formula & space group & system & functional & electronic heat capacity coefficient γ [mJ/(mol K²)] & experiment \\
\hline
CoPtSi & F$\bar{4}$3m & (110) surface, 5.8-Å-thick slab & PBEsol+DMFT & 54.03 & - \\
ZrRuCo$_{4}$ & F$\bar{4}$3m & (001) in-plane biaxial strain of -1% & PBEsol+DMFT & 71.46 & - \\
Nb2SnS6 & P-3m1 & - & PBEsol+DMFT & 13.887 & - \\
Nb$_{6}$WSi & Pm$\bar{3}$ & in the unit cell of V$_{6}$WSi & PBEsol+DMFT & 11.136 & - \\
CoPt3Ni4 & P4/mmm & - & PBEsol+DMFT & 110.64 & - \\
Fe$_{2}$CoIr$_{6}$ & P$\bar{3}$1m & - & PBEsol+DMFT & 65.700 & - \\
Y$_{5}$Ti$_{3}$N$_{8}$ & R$\bar{3}$m & - & PBEsol+DMFT & 13.60 & - \\
AlMoTaTi$_{3}$ & I4/mmm & - & PBEsol+DMFT & 22.260 & - \\
TiVMo$_{2}$Se$_{4}$Te$_{4}$ & P3m1 & (2,2) superlattice & PBEsol+DMFT & 21.49 & - \\
ZrCo$_{3}$B & Pm$\bar{3}$m & - & PBEsol+DMFT & 2.195 & - \\
FeCoSi & Pnma & (010) in-plane biaxial strain of +2.4% & PBEsol+DMFT & 22.086 & - \\
Co$_{2}$NiSn & P4/mmm & in the unit cell of Co$_{2}$NiGa & PBEsol+DMFT & 37.108 & - \\
NbFe4Au & F-43m & - & PBEsol+DMFT & 153.78 & - \\
Hf$_{2}$Nb$_{2}$CN$_{2}$ & Imm2 & - & PBEsol+DMFT & 5.621 & - \\
Ti$_{6}$C$_{3}$S$_{2}$ & C2/m & (100) in-plane biaxial strain of +1% & PBEsol+DMFT & 12.63 & - \\
MoRu$_{2}$Co & P$\bar{6}$m2 & (11$\bar{2}$0) surface, 8.1-Å-thick slab & PBEsol+DMFT & 42.04 & - \\
LaCo & P6$_{3}$/mmc & - & PBEsol+DMFT & 16.756 & - \\
Ca$_{2}$Co$_{3}$Zn & R$\bar{3}$m & in the unit cell of Ca$_{2}$Rh$_{3}$Zn & PBEsol+DMFT & 105.60 & - \\
SrLaRu$_{2}$Ge$_{2}$ & P4mm & applied [100]–[001] shear of +6.75% & PBEsol+DMFT & 12.576 & - \\
CaNi2As2 & I4/mmm & on the lattice of CaRu2As2 & PBEsol+DMFT & 7.520 & CaNi2As2 (I4/mmm): Sommerfeld coefficient = 9.3 mJ/(mol K²) (from 2 to 10 K, from the heat capacity, on a single crystal) \\
Sc$_{3}$RhGaAl$_{2}$SnGe & Ima2 & - & PBEsol+DMFT & 7.254 & - \\
SrTiSb$_{2}$ & R$\bar{3}$m & - & PBEsol+DMFT & 3.652 & - \\
NiAuTe & F-43m & - & PBEsol+DMFT & 4.755 & - \\
B2 CoGa & Pm-3m & - & PBEsol+DMFT & 3.718 & - \\
ZrRu3B & Pm-3m & - & PBEsol+DMFT & 5.975 & - \\
CrMnAsP & Pm & 1 + 1 superlattice & PBEsol+DMFT & 36.008 & - \\
Co5Al4 & I4/mmm & - & PBEsol+DMFT & 40.500 & - \\
Sr$_{2}$NiSbO$_{6}$ & Fm$\bar{3}$m & - & PBEsol+DMFT & 9.98 & - \\
MoP & P63/mmc & - & PBEsol+DMFT & 2.282 & MoP (P-6m2): Sommerfeld coefficient = 2.38 mJ/(mol K²) (from the heat capacity, on a single crystal) \\
CoAu$_{3}$Ni$_{3}$ & Imm2 & - & PBEsol+DMFT & 88.34 & - \\
L12 NbIr$_{3}$ & - & at 2 GPa & PBEsol+DMFT & 3.388 & - \\
Rh$_{2}$In$_{3}$ & P$\bar{3}$m1 & at 16 GPa & PBEsol+DMFT & 7.360 & - \\